DFT results

| formula | symmetry | system | experiment | functional | remark | result |
|---|---|---|---|---|---|---|
| BiCuSe2 | Pnma | - | - | r2SCAN+SOC | The undoped crystal's own electrons and holes change the coefficient by 10 μV/K or more up to 10¹⁹ per cm³ at 600 K and up to 10²⁰ at 900 K, and the second set's often at heavier doping and lower temperature too. Those values, of which some even have their sign reversed, hang on the gap, and on giving electrons and holes the same relaxation time. r2SCAN usually makes a gap too narrow | undoped conductivity over relaxation time (c, 300 K) 0.0018 ×10¹⁸ per Ω m s; undoped conductivity over relaxation time (c, 600 K) 0.17 ×10¹⁸ per Ω m s; undoped conductivity over relaxation time (c, 900 K) 0.92 ×10¹⁸ per Ω m s |
| rutile MnF2 | P42/mnm | - | formation enthalpy = -803 kJ/mol, or -2.77 eV/atom (298 K) | r2SCAN+D4 | - | energy of formation -2.9 eV per atom |
| triclinic CuMoO4 (cupric molybdate) | P-1 | - | - | r2SCAN | - | electron mass (at 9° from a) 6.2 m_e; electron mass (at 14° from the normal to the ab plane) 18 m_e |
| triclinic KPr(SO4)2 | P-1 | - | volume = 13.17 Å³/atom (diffraction) | r2SCAN | - | volume 13 Å³ per atom |
| hexagonal Gd3MgAlS7 | P63 | 300 K | - | r2SCAN | - | median free path (heat carriers) 45 nm; median speed (heat carriers) 2.4 km/s; median lifetime (heat carriers) 18 ps |
| I4/mmm TaNi2(110)/P4/mmm CoPt(101) | - | - | - | r2SCAN+rVV10 | - | work of separation 4.89 J/m²; shortest distance across 2.58 Å; contact potential -0.33 eV |
| monoclinic Mg2Zn2SnPbO8 | C2/m | constrained to the Mg2Zn2SnGeO8 lattice | - | r2SCAN | - | mean distance to the nearest neighbour 1.966 Å; mean distance from the Pb site to its 6 nearest neighbours 2.125 Å |
| VWFe2 | P4/mmm | - | - | r2SCAN | - | interband ε2 (0.5 eV) 73; interband ε2 (0.75 eV) 58; interband ε2 (1 eV) 48; interband ε2 (1.25 eV) 38; interband ε2 (1.5 eV) 35; interband ε2 (2 eV) 19 |
| LiCa2C3H | P4/mbm | - | - | r2SCAN shifted to the HSE06 gap | - | calculated onset above band gap 0.38 eV; onset of direct absorption at 10 per μm 2.74 eV; direct absorption at 589 nm 0.00 per μm; efficiency of an ideal solar cell 0.5 μm thick by direct absorption 11.9 % |
| Sc2Se3 | C2/m | - | - | HSE06+SOC | - | undoped carriers of each sign (600 K) 2.8e+14 per cm³; undoped carriers of each sign (900 K) 3.3e+16 per cm³ |
| orthorhombic GeS | Pnma | Sm on Ge's site, in the growth that favours it most | - | r2SCAN+rVV10 with HSE06 band edges | further charges may be stable | formation energy with Fermi level at valence band top (charge +1) 0.26 eV; formation energy with Fermi level at valence band top (charge 0) 1.92 eV |
| rhombohedral barium titanium oxide | R3m | Cu_Ba | - | DD-RSH-CAM | - | zero phonon line (hole capture at charge -1) 3.87 eV; relaxation energy (hole capture at charge -1) 1.89 eV; mean phonon energy (hole capture at charge -1) 43 meV; classical barrier to nonradiative capture (hole capture at charge -1) 0.52 eV; emission peak if radiative (hole capture at charge -1) 1.98 eV; emission width at 300 K (hole capture at charge -1) 0.81 eV |